Within PBEsol, Na2HgO2 (I4/mmm) (-1% uniaxial strain along [100]) is found to have a min. optical phonon freq. at Γ (imag. as negative) of 101.4 cm⁻¹, a mean phonon thermal conductivity κ$_{ph}$ at a temperature of 300 K of 5.387 W m-1 K-1, a κ$_{L}$ perpendicular to c at room temperature of 4.687 W m-1 K-1, a lattice thermal conductivity κ$_{L}$ along c at room temperature of 6.787 W m-1 K-1 and a direction-averaged lattice contribution to the thermal conductivity at room temperature with every element isotopically pure of 5.419 W m-1 K-1.
HgZnS$_{2}$ (Pna2$_{1}$) was studied in PBEsol, where its min. optical phonon freq. at Γ (imag. as negative) equals 31.11 cm⁻¹.
Within HSE12, TiNbZn2 (P4/mmm) (+2% uniaxial strain along [100], other dimensions held) is found to have a min. optical phonon freq. at Γ (imag. as negative) of 158.1 cm⁻¹.
Within PBEsol, Ag4TeS7 (P1) (+3.6% biaxial strain in the (001) plane) is found to have a min. optical phonon freq. at Γ (imag. as negative) of 24.71 cm⁻¹.
Pb$_{3}$CdTe$_{4}$ (Pmmm) ((001) biaxial strain, ε = +1%) was studied in PET-OMAD-S (machine-learned potential), where its min. optical phonon freq. at Γ (imag. as negative) equals -37.05 cm⁻¹.
Within SevenNet-l3i5 (machine-learned potential), ZnSiS3 (R-3) is found to have a min. optical phonon freq. at Γ (imag. as negative) of 73.81 cm⁻¹.
Within PBEsol, Rb2CsIrO6 (Fm-3m) is found to have a min. optical phonon freq. at Γ (imag. as negative) of -103.9 cm⁻¹.
Pd$_{4}$AgGaP (P4/mmm) was studied in PET-OMat-S (machine-learned potential), where its min. optical phonon freq. at Γ (imag. as negative) equals 67.16 cm⁻¹.
Within LDA, RaAuSeF (P4/nmm) (lattice fixed to that of RaAuSF) is found to have a min. optical phonon freq. at Γ (imag. as negative) of -43.97 cm⁻¹.
Within PBEsol, Zr2TiCu (P4/mmm) is found to have a min. optical phonon freq. at Γ (imag. as negative) of 115.6 cm⁻¹.
Within rVV10, PbClI (P3m1) is found to have a min. optical phonon freq. at Γ (imag. as negative) of 62.40 cm⁻¹.
Within r2SCAN, Zr$_{3}$Sn (P6$_{3}$/mmc) is found to have a min. optical phonon freq. at Γ (imag. as negative) of 52.15 cm⁻¹.
In4NAs2Sb (I-42m) (at 0.5 GPa) was studied in PBEsol, where its min. optical phonon freq. at Γ (imag. as negative) equals 46.99 cm⁻¹.
Within MACE-MPA-0 (machine-learned potential), InAs (I4/m) is found to have a min. optical phonon freq. at Γ (imag. as negative) of 13.12 cm⁻¹.
CsAuMgTe2 (Cmme) (+3% biaxial strain in the (010) plane) was studied in r2SCAN, where its min. optical phonon freq. at Γ (imag. as negative) equals 10.58 cm⁻¹.
trirutile MgTa$_{2}$O$_{6}$ ((001) biaxial strain, ε = +3%) was studied in r2SCAN, where its min. optical phonon freq. at Γ (imag. as negative) equals -33.22 cm⁻¹, its average high-frequency dielectric constant equals 4.643, its direction-averaged n(0) equals 2.155 and its optical birefringence (extraordinary minus ordinary) equals 0.082. When unstrained MgTa2O6 (P42/mnm) is measured, the refractive index is 2.18 (along c, direct focusing in a polarizing microscope).
Within HSE06, TaPd$_{2}$ (Immm) ((100) biaxial strain, ε = -2.25%) is found to have a min. optical phonon freq. at Γ (imag. as negative) of 122.1 cm⁻¹.
Within MACE-MPA-0 (machine-learned potential), VCo$_{3}$Ga$_{4}$ (P4/mmm) is found to have a min. optical phonon freq. at Γ (imag. as negative) of 82.53 cm⁻¹.
Within r2SCAN, FrLi$_{3}$S$_{2}$ (P$\bar{3}$m1) (+2% biaxial (10$\bar{1}$0) strain at constant perpendicular cell length) is found to have a min. optical phonon freq. at Γ (imag. as negative) of 13.32 cm⁻¹, an average high-frequency dielectric constant of 2.707 and a direction-averaged n(0) of 1.645.
NiAl$_{3}$ (C2/m) (-1% uniaxial deformation along [100]) was studied in r2SCAN, where its min. optical phonon freq. at Γ (imag. as negative) equals 120.5 cm⁻¹.
Within HSE12, KRhSe$_{2}$ (R3m) is found to have a min. optical phonon freq. at Γ (imag. as negative) of 98.36 cm⁻¹.
Within MACE-MPA-0 (machine-learned potential), KAu$_{3}$S$_{2}$ (R$\bar{3}$m) is found to have a min. optical phonon freq. at Γ (imag. as negative) of 47.29 cm⁻¹.
Within PET-OMat-S (machine-learned potential), NbWSiC$_{3}$ (P3m1) (+1.6% biaxial (10$\bar{1}$0) strain at constant perpendicular cell length) is found to have a min. optical phonon freq. at Γ (imag. as negative) of 59.79 cm⁻¹.
Within r2SCAN, Na$_{4}$AuIBrCl (P2/m) (-0.8% uniaxial deformation along [001]) is found to have a min. optical phonon freq. at Γ (imag. as negative) of 37.25 cm⁻¹, an average high-frequency dielectric constant of 3.459 and a direction-averaged n(0) of 1.860.
Within PBEsol, AgBiSF$_{2}$ (Cmcm) is found to have a min. optical phonon freq. at Γ (imag. as negative) of 34.10 cm⁻¹.
NaBrF$_{2}$ (P6$_{3}$/mmc) was studied in LDA, where its min. optical phonon freq. at Γ (imag. as negative) equals -48.01 cm⁻¹.
Within PBEsol, MgCd$_{2}$HgS$_{4}$ (Pm) (+2.4% uniaxial deformation along [001]) is found to have a min. optical phonon freq. at Γ (imag. as negative) of 29.41 cm⁻¹.
Within PBEsol, Ba2SrPbPt2O6 (Cm) (-1.6% biaxial strain in the (010) plane) is found to have a min. optical phonon freq. at Γ (imag. as negative) of 35.62 cm⁻¹.
Ni$_{6}$AgCu (C2/m) was studied in SevenNet-0 (machine-learned potential), where its min. optical phonon freq. at Γ (imag. as negative) equals 94.29 cm⁻¹.
Within Hartree-Fock, AgAuCdSiS$_{4}$ (I$\bar{4}$) is found to have a min. optical phonon freq. at Γ (imag. as negative) of -32.06 cm⁻¹.
2H delafossite CuAlO$_{2}$ ((10$\bar{1}$0) biaxial strain, ε = +1.6%) was studied in r2SCAN, where its min. optical phonon freq. at Γ (imag. as negative) equals 83.78 cm⁻¹.
Within r2SCAN, Ca$_{3}$GaN (Pm$\bar{3}$m) is found to have a min. optical phonon freq. at Γ (imag. as negative) of 107.8 cm⁻¹ and an electron mean free path (EMFP) at room temperature of 4.946 nm.